TM gives trigonal Au2 Cu7 Sn3 [P3m1] (in the Ni2Cu7Sn3 lattice) a N(E) within ~0.4 eV of E_F of 0.204 states/eV per atom.
r2SCAN gives BaZnSi3O8 [P-1] a r.m.s. amplitude of vibration of barium parallel to the a axis at 298 K of 0.127 angstrom, an rms vibrational amplitude of Ba in the b direction at 298 K of 0.091 angstrom, a u_rms,∥c(Ba, 298 K) of 0.118 angstrom, a r.m.s. amplitude of vibration of zinc parallel to the a axis at 298 K of 0.096 angstrom, an rms vibrational amplitude of Zn in the b direction at 298 K of 0.088 angstrom and a u_rms,∥c(Zn, 298 K) of 0.084 angstrom.
r²SCAN+SOC gives hole carriers in monoclinic S2 Se1 Sr6 Te3 [C2/m] a maximum PF/τ at 300 K with a Seebeck coefficient of at least 100 μV/K in magnitude of 2.8 ×10¹⁰ W/(m K² s) and a maximum PF/τ at 600 K with a Seebeck coefficient of at least 100 μV/K in magnitude of 9.3 ×10¹⁰ W/(m K² s).
r2SCAN predicts that rhombohedral Ba2 O12 Os3 Sr1 [R-3m] has a magnitude of e²qQ/h at the Sr site of 18.1 MHz and a highest-frequency Sr NQR line of 3.01 MHz.
HSE06 gives Lu3Ga5O12 garnet a calculated minimum direct band gap of 5.21 eV. When it is measured, the optical gap is 5.53 eV (295 K, absorption onset).
r²SCAN+rVV10 gives hexagonal Mo2 Se2 Te4 W1 [P-6m2] an energy above hull (E_hull) of 42 meV/atom, an energy of cohesion of 4.35 eV per atom, a ρ_calc of 7.81 g/cm^3 and a heat of formation with spin-orbit effects included of -0.352 eV per atom.
r2SCAN gives Co4Si5 [P21/m] a R(450 nm) of 45 %, a R(550 nm) of 46 %, a R(633 nm) of 46 % and a R(650 nm) of 46 %.
r²SCAN with HSE06 band edges gives Si vacancy in AgCuCdSiS4 [I-4] (in the growth that favours it most) an E_form at the VBM (q = +2) of 2.24 eV, an E_form at the VBM (q = +1) of 3.05 eV and an E_form at the VBM (q = -4) of 10.13 eV.